DFT results

Within PBE0, the H-vacancy pair (H(i)–V(Hf)) in monoclinic hafnium oxide is found to have a (-/3-) thermodynamic transition level above the valence band edge of 2.17 eV.
Within revPBE, FeAl2O4 (iron aluminate) (space group No. 227) is found to have a volume of 10.1 Å3/atom. In experiments on FeAl2O4 (Fd-3m), the volume is 9.69 Å³/atom (diffraction).
Within r²SCAN+rVV10, a-HfLaSiON (27.8 at.% Hf, 6.4 at.% La, 3.4 at.% Si, 43.7 at.% O and 18.7 at.% N) (remark: a learned potential made the glass; this method failed its lab check; its conductivities tend to be low) is found to have a vibrational thermal conductivity at 100 K in the Allen–Feldman model of 0.385 W/(m K), a vibrational thermal conductivity at 150 K in the Allen–Feldman model of 0.516 W/(m K), a vibrational thermal conductivity at 200 K in the Allen–Feldman model of 0.616 W/(m K), a vibrational thermal conductivity at 250 K in the Allen–Feldman model of 0.688 W/(m K), a vibrational thermal conductivity at 400 K in the Allen–Feldman model of 0.806 W/(m K) and a vibrational thermal conductivity at 500 K in the Allen–Feldman model of 0.842 W/(m K).
SrCaF4 (space group I41/amd) (at 300 K) was studied in r²SCAN, where its cubic-to-harmonic force ratio in percent at classical thermal displacements equals 20, its % of heat-carrying phonon scattering from 4ph processes equals 9 and its percentage contribution of tunneling to thermal conductivity equals 12.
Within r²SCAN, Li3Ta3TeO12 (space group No. 1) is found to have a hull distance of 1 meV/atom, an E_coh of 5.96 eV per atom, a ρ of 7.07 g/cm3 and a heat of formation with spin-orbit effects included of -2.532 eV per atom.
Within r²SCAN, a P dopant on a Si site in a-Al2SiO5 (mean over sites) (remark: the same calculation in HSE06 failed its lab check; a learned potential made the glass) is found to have a (+/0) thermodynamic transition level above the valence band edge of 3.94 eV, a (0/-) thermodynamic transition level above the valence band edge of 2.37 eV and a (+/-) thermodynamic transition level above the valence band edge of 3.15 eV.
Y4CoSe3 (space group P2/c) was studied in r²SCAN, where its CBM effective mass equals 0.88 m_e.
Within r²SCAN+U, RaLaCrTiO6 (space group F-43m) is found to have a formation energy of -3.18 eV per atom.